Calculated properties

Formula  Space group  Functional  Remark  Result  experimental value
Al₂LaPt₂  P4/nmm, tetragonal  r2SCAN meta-GGA  -  unscreened plasma energy of free electrons 4.62 eV; least unscreened plasma energy over polarisations 2.77 eV; lowest plasmon 13.84 eV; plasmonic quality −ε1/ε2 at 633 nm 0.62; sunlight absorbed by an opaque piece 37 %; daylight through a 10 nm film 37 %  -
BaPd₂Zn₃  P6/mmm, hexagonal  r2SCAN+rVV10  -  volume 19.2 Å³ per atom  -
Pnma Li3PO4(100) on 4H SiC(10-10)  -  r2SCAN+rVV10  -  work of separation 1.13 J/m²; shortest distance across 1.81 Å; interface dipole -1.92 eV  -
tetragonal C₂Y  -  r2SCAN meta-GGA  -  states at the Fermi level per eV per atom of its element (Y 4d) 0.40; states at the Fermi level per eV per atom of its element (C 2p) 0.15  -
BaMo₂O₄  Cmcm, orthorhombic  DFT (PBEsol)  -  volume 12.2 Å³ per atom  -
garnet-type Al₂Co₃O₁₂Si₃  -  revTPSS  -  volume 9.4 Å³ per atom  volume 9.40 Å³/atom (diffraction)
betaII-FeLi₂O₄Si  -  r2SCAN+U  -  bulk modulus 98 GPa  -
Au₄PdTi  P2₁/m, monoclinic  r2SCAN meta-GGA  -  mean Bader charge (Ti) 1.59 e; mean Bader charge (Pd) -0.14 e; mean Bader charge (Au) -0.36 e  -
Au₆GaZr  C2/m, monoclinic  r2SCAN meta-GGA  -  mean Bader charge (Zr) 1.88 e; mean Bader charge (Au) -0.42 e; mean Bader charge (Ga) 0.66 e  -
TaBO4  I41/amd  r2SCAN meta-GGA  -  theoretical least direct gap 4.07 eV; theoretical band gap with spin-orbit coupling 4.04 eV  -
Hf6CoAs2  P-62m  r2SCAN meta-GGA  -  field gradient Vzz (Co) 8.98 ×10²¹ V/m²; field gradient's asymmetry (Co) 0.00; quadrupole coupling size (Co) 91.2 MHz; highest NQR line (Co) 19.5 MHz; field gradient Vzz (As) -3.19 ×10²¹ V/m²; field gradient's asymmetry (As) 0.00  -
BaCaCu₄O₆  P2₁/m, monoclinic  r2SCAN meta-GGA  -  mean distance from the Ba site to its 6 nearest neighbours 2.672 Å  -
Ag₂Se₃TeY₂  Cm, monoclinic  WC  -  theoretical band gap 0.68 eV  -
CoSc₄  I4₁/amd, tetragonal  r2SCAN meta-GGA  -  resistivity times mean free path along worst axis 25.1 ×10⁻¹⁶ Ω m²; spin polarisation of current 30 %  -
BeFe₂O₈Si₂Zn  R3, rhombohedral  r2SCAN+U  -  largest atomic moment 3.37 μB; magnetisation 0.00 T; lead of parallel spins over the best other order -2 meV per magnetic atom  -
N₄SmTb₂Y  P2/m, monoclinic  HSE06 hybrid DFT  4f levels left out  theoretical band gap 0.81 eV  -